formula & symmetry & system & theory & computed band gap [eV] & expt. \\
\hline
CuPt-ordered In$_{2}$SbAs & - & - & HSEsol & 0.00 & InAs0.50Sb0.50 (alloy, zinc blende, F-43m): band gap = 0.11 eV (film, 5 K, magneto-infrared transmission) \\
rock salt calcium sulfide & - & - & PBE+D3(BJ) & 2.50 & band gap = 4.41 eV \\
monoclinic WMo$_{3}$O$_{12}$ & No. 6 & -1% biaxial strain in the (001) plane & HSE06@PBE & 2.74 & - \\
tetragonal Sr$_{2}$NbO$_{3}$N & No. 107 & - & r2SCANh & 2.19 & - \\
rhombohedral InAlN$_{2}$ & No. 160 & +1.6% biaxial strain in the (0001) plane & HSE06@PBE & 1.90 & Al0.5In0.5N (alloy, wurtzite, P63mc): optical gap = 2.56 eV (film, sputtered on sapphire, degenerate n-type 10^20-10^21 cm-3, Burstein-Moss shifted) \\
rhombohedral Li$_{2}$MgGa$_{2}$ & No. 166 & - & DFT-r2SCAN & 0.00 & - \\
orthorhombic GeSiO$_{4}$ & No. 65 & on the lattice of SnSiO4 & DFT-PBE & 0.77 & - \\
tetragonal NaPb$_{2}$LaSe$_{4}$ & No. 139 & - & DFT-HSE06 & 1.36 & - \\
Ruddlesden-Popper Sr$_{2}$HfO$_{4}$ & - & - & GW (G0W0@r2SCAN) & 5.87 & - \\
KTaO3 & Pm-3m & -4.5% uniaxial strain along [001] & DFT-PBEsol & 2.05 & unstrained KTaO3 (perovskite, Pm-3m): band gap = 3.6 eV \\
cubic scandium oxide & - & +3.38% shear strain between [001] and [110] & DFT-PBE & 3.86 & unstrained Sc2O3 (Ia-3): band gap = 6.3 eV \\
monoclinic InCrBr$_{3}$ & No. 14 & -1% biaxial strain in the (001) plane & r2SCAN+rVV10 & 0.74 & - \\
trigonal tellurium dioxide & No. 152 & - & DD-RSH-CAM with spin-orbit coupling & 4.49 & TeO2 (P41212): band gap = 3.58 eV (powder, 295 K, diffuse reflectance) \\
Ba2MgF6 & P-3m1 & - & DFT-HSE06 & 9.57 & - \\
RbSiF5 & I4/mmm & - & DFT-HSE06 & 9.12 & - \\
rhombohedral SrTaN$_{2}$ & No. 166 & - & DFT-r2SCAN & 0.00 & - \\